{"compound": "Cd₂MgS₃", "space_group": "Immm", "system": "[010], [001] shear strain component = +4.5%", "method": "HSE06", "calculated smallest direct gap [eV]": 1.703}
{"compound": "Ga₃InP₃Sb", "space_group": "P3m1", "method": "PBE0", "calculated smallest direct gap [eV]": 0.945}
{"compound": "C8O4S2", "space_group": "Pnnm", "method": "DD-RSH-CAM", "calculated smallest direct gap [eV]": 3.556}
{"compound": "AlB₂N₃", "space_group": "Cm", "system": "ε_biax = +1% in the (001) plane", "method": "HSE06", "calculated smallest direct gap [eV]": 4.595}
{"compound": "AgCl₅Li₄", "space_group": "R3m", "system": "[11̄00] axis strained by +2%, remaining dimensions unchanged", "method": "r2SCAN", "calculated smallest direct gap [eV]": 3.187}
{"compound": "AsBiLu₂O₈", "space_group": "C2", "method": "BLYP", "calculated smallest direct gap [eV]": 1.515}
{"compound": "C₆H₆N₂O₅", "space_group": "P2₁/c", "system": "at 2 GPa", "method": "HSE06+D3", "calculated smallest direct gap [eV]": 4.216}
{"compound": "Hg₂S₃SeZn₂", "space_group": "P1", "method": "DD-r2SCANH", "calculated smallest direct gap [eV]": 1.834}
{"compound": "Al₂InN₆Sc₂Y", "space_group": "Cm", "method": "HSE06", "calculated smallest direct gap [eV]": 2.616}
{"compound": "KLaSeTe", "space_group": "R3m", "system": "at the lattice parameters of LaTlSeTe", "method": "HSE06", "calculated smallest direct gap [eV]": 2.928, "shear modulus (Hill average) [GPa]": 18.36, "Young's modulus (Hill average) [GPa]": 45.98, "elastic constant C11 [GPa]": 62.79, "elastic constant C12 [GPa]": 19.01, "elastic constant C13 [GPa]": 18.46}
{"compound": "CNNaO", "space_group": "R3m", "system": "ε_biax = -2.4% in the (0001) plane", "method": "GW (G₀W₀@PBE)", "calculated smallest direct gap [eV]": 7.863}
{"compound": "CaO₃Ti", "space_group": "R3c", "method": "optB88-vdW", "calculated smallest direct gap [eV]": 2.877, "measured": "CaO3Ti (orthorhombic perovskite, Pnma): smallest direct gap 3.5 eV (Gamma-Gamma, approximate)"}
{"compound": "CsCuS", "space_group": "Cmcm", "method": "HSE06", "calculated smallest direct gap [eV]": 2.696}
{"compound": "C₃In₂N₆", "space_group": "C2/m", "method": "evGW0@PBEsol", "calculated smallest direct gap [eV]": 3.310}
{"compound": "magnesite (CMgO₃)", "space_group": "R3̄c", "system": "at 5 GPa", "method": "DD-r2SCANH", "calculated smallest direct gap [eV]": 9.894}
{"compound": "I₄In₂Sr", "space_group": "C2/m", "system": "(100) facet, slab thickness = 12.2 Å", "method": "HSE12", "calculated smallest direct gap [eV]": 3.499}
{"compound": "BrISn", "space_group": "Pnma", "system": "ε_biax = +1% in the (001) plane", "method": "GW (G₀W₀@HSE06)", "calculated smallest direct gap [eV]": 3.657}
{"compound": "CdMgS₂", "space_group": "P4/mmm", "system": "at 3 GPa", "method": "r2SCAN0", "calculated smallest direct gap [eV]": 3.727}
{"compound": "CaPbSeS", "space_group": "P4mm", "method": "HSE06", "calculated smallest direct gap [eV]": 0.975, "hole mass (harmonic mean over directions) [m_e]": 0.123}
{"compound": "CaGe₂O₈Pb₃", "space_group": "C2", "system": "uniaxially strained by +1% along [010]", "method": "PBEsol", "calculated smallest direct gap [eV]": 2.891}
{"compound": "CaS₃Sn₂", "space_group": "I4/mmm", "system": "[100] axis strained by +1.5%, remaining dimensions unchanged", "method": "vdW-DF3-opt2", "calculated smallest direct gap [eV]": 0.223}
{"compound": "CdCu₂GeSe₃Te", "space_group": "Cm", "system": "uniaxially strained by -1% along [010]", "method": "r2SCANh", "calculated smallest direct gap [eV]": 0.673}
{"compound": "AlCuS₄Sn", "space_group": "I4̄", "system": "at the lattice parameters of CuAlSnSe₄", "method": "HSE06", "calculated smallest direct gap [eV]": 2.273}
{"compound": "AsCl₃", "space_group": "R3̄", "system": "at 4 GPa", "method": "rev-vdW-DF2", "calculated smallest direct gap [eV]": 3.016}
{"compound": "Pb₂SeTe", "space_group": "R3̄m", "method": "HLE16", "calculated smallest direct gap [eV]": 1.416, "measured": "PbSe0.5Te0.5 (alloy, Fm-3m): band gap 0.3 eV (300 K, optical gap)"}
{"compound": "CdMg₄SSe₄", "space_group": "I4̄m2", "method": "HISS", "calculated smallest direct gap [eV]": 3.477}
{"compound": "Ga₄GeP₂Se", "space_group": "I4̄2m", "method": "evGW@r2SCAN", "calculated smallest direct gap [eV]": 2.119}
{"compound": "Ca2AgCuP2", "space_group": "P-6m2", "method": "HSE06", "calculated smallest direct gap [eV]": 1.189, "shear modulus (Hill average) [GPa]": 43.41, "Young's modulus (Hill average) [GPa]": 107.8, "elastic constant C11 [GPa]": 164.1, "elastic constant C12 [GPa]": 62.65, "elastic constant C13 [GPa]": 30.29}
{"compound": "NiS₄Zr₂", "space_group": "Cm", "method": "r2SCAN", "calculated smallest direct gap [eV]": 0.183}
{"compound": "AlGaSe₄Sr", "space_group": "P4/nbm", "method": "SG4", "calculated smallest direct gap [eV]": 1.987}
{"compound": "MgSe₄SiTl₂", "space_group": "I4̄2m", "system": "ε_biax = +2% in the (001) plane", "method": "r2SCAN", "calculated smallest direct gap [eV]": 1.105}
{"compound": "AlB₂GaN₄", "space_group": "R3m", "system": "at 5 GPa", "method": "optB86b-vdW", "calculated smallest direct gap [eV]": 3.598}